Zn2Au3La2 in Cmcm by r2SCAN meta-GGA → electrons per atom (filled shells, Zn 3d) 10, band centre from the Fermi level (filled shells, Zn 3d) -7.51 eV
MgO in Fm-3m by PET-OMAD-S (machine-learned potential) → shear modulus (Hill average) 126.8 GPa, Young's modulus (Hill average) 302.3 GPa, elastic constant C11 295.9 GPa, elastic constant C12 97.24 GPa, elastic constant C44 149.3 GPa, Poisson's ratio (Hill average) 0.192 [measured: shear modulus = 130.3 GPa (rock salt, single crystal, 300 K, Brillouin light scattering with XRD), Young's modulus = 332 GPa (298 K, Irtran 5), C11 = 294 GPa (cubic), C12 = 92 GPa (cubic, single crystal, 298 K), C44 = 155 GPa (rocksalt (cubic periclase), single crystal, 300 K, Brillouin light scattering), Poisson's ratio = 0.18 (295 K, Voigt-Reuss-Hill average of measured elastic constants)]
CdNiF6 in R-3 by DFT (PBEsol) (remark: doubtful) → hole mass (harmonic mean over directions) 4.181 m_e
AgPtSc in Cmcm by r2SCAN meta-GGA → width of hyperbolic range 0.00 eV, mean interband ε2 from 800 to 2500 nm 25
cubic HfO2(111) (distorted by relaxation)/face-centered cubic Pd(111) junction by r2SCAN+rVV10 (remark: an idealized interface; this method failed its lab check) → inverse interface capacitance with frozen ions 0.2 m²/F, added equivalent oxide thickness with frozen ions 0.1 Å
Ni3Cu in Pm-3m by r2SCAN meta-GGA → mean linear thermal expansion (1000 K) 13.6 ppm/K, mean linear thermal expansion (1300 K) 13.9 ppm/K
InBa2LiTe3 in P-3m1 by HSE06 hybrid DFT → theoretical band gap 1.4 eV
Cs2Li2Cd2Te3Se in C2 by r2SCAN meta-GGA → volume 33 Å³ per atom